RbTlPSe₄ (space group P2₁/m); r2SCAN+rVV10; Se 4p electron count per atom (filled states): 4.5; occupied Se 4p band centre relative to EF: -1.89 eV
YVSn (space group P4/nmm); r²SCAN; net spin moment: 0.00 μB/atom
Y3TaO7 (space group P-1); r²SCAN; static relative permittivity: 25.7
K₂SrPbSi₂O₇ (space group P3); LDA; ΔEf: -2.63 eV atom⁻¹
LaBi₃Te₆ (space group P2₁/m); r2SCAN shifted to the HSE06 gap with spin–orbit coupling; calculated absorption onset relative to the band gap: 0.14 eV; direct optical absorption onset E_onset at 10 μm⁻¹: 1.09 eV; α_dir(589 nm): 45 per μm; η_max of an ideal 0.5 μm thick solar cell (direct transitions only): 6.1 %
V₅Ru (space group P4/mmm); r²SCAN; mean atomic volume: 13.2 Å³ per atom
Sr₂Zn₆Ge₃ (space group P6̄2m); r²SCAN; 4d-projected local density of states at the Fermi level per eV per strontium atom: 0.39; 3d-projected local density of states at the Fermi level per eV per zinc atom: 0.006; 4s-projected local density of states at the Fermi level per eV per germanium atom: 0.007; 4p-projected local density of states at the Fermi level per eV per germanium atom: 0.16
cubic La (111)/WSe₂ (0001) junction, fit 2; r2SCAN+rVV10 (remark: this method failed a lab check: work of separation); work per unit area to separate the interface into two free surfaces: 1.18 J/m²
ZnAt2 (space group P-3m1); rVV10; elastic stiffness c13: 11.37 GPa; elastic stiffness c33: 29.36 GPa; elastic stiffness c44: 3.97 GPa; Poisson's ratio (Voigt–Reuss–Hill average): 0.359
C5H12ClNO (space group P21/c); r2SCAN+rVV10; dNN(H–O): 0.98 angstrom; dNN(H–N): 1.02 angstrom; dNN(C–H): 1.09 angstrom; dNN(C–Cl): 1.83 angstrom
iron trialuminide (FeAl₃) (space group P4₂/mnm), Si incorporated on the Al sublattice, Wyckoff 8j, (x, y, z) = (0.34, 0.34, 0.26), defect E_f minimized over growth conditions; r2SCAN with HSE06 band edges (remark: further charges may be stable); energy of defect formation with the Fermi level at the gap centre: 0.03 eV
akimotoite (MgSiO3) (space group R-3); HSE06; mean atomic volume: 8.7 Å³ per atom; vs measured: volume = 8.75 Å³/atom (diffraction)